RuCu2O2F4 (space group C2/m); GGA-PBEsol; volumetric mass density 4.528 g cm⁻³; average nearest-neighbour interatomic distance 1.860 Å; a-axis lattice constant 10.16 Å; unit-cell parameter b 5.358 Å; unit cell dimension c 5.106 Å; conventional-cell β 117.5 °
V5CrFe2 (space group I4/mmm); r²SCAN; V 3d PDOS per atom integrated over occupied states 4.0; centroid of the occupied V 3d PDOS (EF = 0) -1.71 eV; Cr 3d PDOS per atom integrated over occupied states 5.2; centroid of the occupied Cr 3d PDOS (EF = 0) -1.75 eV; Fe 3d PDOS per atom integrated over occupied states 6.8; centroid of the occupied Fe 3d PDOS (EF = 0) -2.65 eV
SrMgPt2Al (space group I-4m2); r2SCAN+SOC; mean density of states in a window of roughly ±0.2 eV centred on EF 0.397 states/eV per atom
Ca5SnTe6 (space group C2/m); r2SCAN+rVV10; Sn 5s PDOS per atom integrated over occupied states 1.9; Sn 5s-band center vs. VBM (occupied states) -5.25 eV; Sn 5p PDOS per atom integrated over occupied states 1.8; Te 5s PDOS per atom integrated over occupied states 1.8; Te 5s-band center vs. VBM (occupied states) -10.32 eV; Te 5p PDOS per atom integrated over occupied states 5.2
BiInSe3 (space group R3m); r2SCAN+rVV10 and r2SCAN; frequency of the most intense IR-active phonon 76 cm^-1; integrated intensity of the strongest infrared absorption band 1035 km/mol; sum of IR intensities 1786 km/mol; maximum polar-mode LO frequency ωLO 199 cm^-1
zinc-blende InP (space group F-43m); HSE; calculated E_gap 1.4 eV [measured: band gap 1.34 eV (zinc blende, 300 K)]
Y3RuPt2 (space group Cmmm); r²SCAN; DOS at the Fermi level (SOC included) 0.47 per eV per atom; binding energy per atom relative to free atoms (SOC included) 5.73 eV per atom
Sr2Pd3In6 (space group P-62m); r²SCAN; shear modulus μ 21.9 GPa; elastic modulus 58.9 GPa; Poisson's ratio 0.34; volumetric mass density 7.17 g cm⁻³; K 61.5 GPa; universal anisotropy index A^U 0.04
BaSr4N2O2 (space group C2/m); GGA-PBEsol (remark: doubtful); harmonic mean of the directional hole effective masses 1.845 mₑ
HfZrO4 (space group Pc), Al on Hf's site next to Ti on Hf's site, an ordered alloy; HSE (remark: Al_Hf–Ti_Hf can rearrange into a lower defect); acceptor ionization energy (-1/0) 1.06 eV; transition level ε(-1/0) measured down from the CBM 4.52 eV; transition level ε(-2/-1) measured from the VBM 3.92 eV; transition level ε(-2/-1) measured down from the CBM 1.66 eV; transition level ε(-3/-2) measured from the VBM 5.21 eV; transition level ε(-3/-2) measured down from the CBM 0.37 eV
MgWFe4 (space group F-43m); r²SCAN; reflectance (λ = 450 nm) 59 %; reflectance (λ = 550 nm) 58 %; reflectance (λ = 633 nm) 54 %; reflectance (λ = 650 nm) 54 %
YZnB5O10 (space group P21/c); r2SCAN + SOC; valence-band spin splitting 0.00 meV; spin-splitting parameter α of the valence band 0.00 eV Å; conduction-electron spin splitting 0.00 meV; conduction-band spin-splitting constant α 0.00 eV Å
AgZn2GaSe4 (space group I-42m); r²SCAN; r2SCAN Eg w/o SOC 1.27 eV
ZrRuPdSi2 (space group I-4m2); HSE; calculated E_gap 0.0 eV
MgRuB4 (space group Pbam); r²SCAN; absorption cross section per particle volume (C_abs/V) for a small sphere immersed in water, 400 to 700 nm 14 μm²/μm³; absorption cross section per particle volume (C_abs/V) for a small sphere immersed in water, 700 to 1350 nm 5.3 μm²/μm³
Cs2NpBr6 (space group Fm-3m); r2SCAN+rVV10; first moment of the normalized cesium partial phonon density of states 47 cm^-1; first moment of the normalized neptunium partial phonon density of states 108 cm^-1; first moment of the normalized bromine partial phonon density of states 94 cm^-1
CdHgZn4S6 (space group P3m1); HSE; calculated E_gap 1.8 eV
NbAu4Zn3 (space group P4/mmm); r²SCAN; DOS(EF) 0.37 per eV per atom
HgO (space group I4/mmm); r²SCAN; shear modulus μ 12.5 GPa; elastic modulus 36.2 GPa; Poisson's ratio 0.45; volumetric mass density 12.5 g cm⁻³; K 125 GPa; universal anisotropy index A^U 7.6 [measured: HgO (Pnma): bulk modulus 44 GPa (powder, high-pressure X-ray diffraction); HgO (montroydite, Pnma): density 11.23 g/cm³ (specific gravity)]
GdTbO2Br2 (space group P4mm); r2SCAN+rVV10 shifted to the HSE06 gap; index of refraction at 589 nm for light polarized perpendicular to the c-axis 2.06; refractive index along the c axis at 589 nm 1.97
YbRhO3 (space group Cmcm); r²SCAN; DOS(EF) 0.56 per eV per atom
Pd6AuSb2(010) surface (space group C2/m), slab thickness = 4.1 Å; HSE (remark: doubtful: it includes the strain energy of another functional's geometry); surface energy γ 1.1 J m-2
Cd3AsI2Br (space group Pm), temperature: 300 K; r2SCAN+rVV10; phonon thermal conductivity in the a direction inside one 100 nm grain 0.35 W/m-K; single-grain lattice thermal conductivity κl (b axis, 100 nm grain) 0.48 W/m-K; c-axis κph within one 100 nm crystallite 0.26 W/m-K
LiTiHf2O6 (space group I4/m); r²SCAN; formation enthalpy -2.9 eV per atom
B4C (space group Cm); r²SCAN (remark: signs depend on the cell's orientation); d11 0.2 pC/N; d12 -0.2 pC/N; d13 0.0 pC/N; d15 0.4 pC/N; d24 1.3 pC/N; d26 -1.2 pC/N
Ag2CdSBr2 (space group Cmc21); r2SCAN+rVV10 shifted to the HSE06 gap; calculated energy difference ΔE (absorption onset minus band gap) 0.29 eV; threshold energy for direct absorption of 10 per micrometer 3.88 eV; direct absorption coefficient at 589 nm 0.00 per μm; η_max of an ideal 0.5 μm thick solar cell (direct transitions only) 13.0 %
Mn2Ni3Zn (space group P4/mmm); r²SCAN; L* 75; CIE a* 1; colour coordinate b* 7; CIE 1976 a,b chroma 7
magnesium disulfate (MgS2O7) (space group P-1), neutral O vacancy, 2i site at (0.16, 0.32, 0.6), O-rich conditions; r²SCAN; formation energy without structural relaxation 3.06 eV; change in total magnetic moment 0.0 μB
Li2AgAsSe4 (space group I-4); r2SCAN+rVV10; E_hull 53 meV per atom; atomization energy per atom 3.10 eV per atom; volumetric mass density 4.37 g cm⁻³
CrSn2 (space group Fddd); r²SCAN; interband part of Im ε(ω) at a photon energy of 0.5 eV 102; interband part of Im ε(ω) at a photon energy of 0.75 eV 78; interband part of Im ε(ω) at a photon energy of 1 eV 56; interband part of Im ε(ω) at a photon energy of 1.25 eV 49; interband part of Im ε(ω) at a photon energy of 1.5 eV 38; interband part of Im ε(ω) at a photon energy of 2 eV 28
LiIn2SbS2 (space group I-4m2), constrained to the LiIn2AsS2 lattice; GGA-PBEsol; mean density of states in a window of roughly ±0.2 eV centred on EF 0.096 states/eV per atom
CrON (space group C2/m), temperature: 300 K; r²SCAN; median heat-carrier MFP 54 nm; median group speed of heat-conducting phonon modes 5.1 km s⁻¹; median phonon lifetime (heat-carrying modes) 10 ps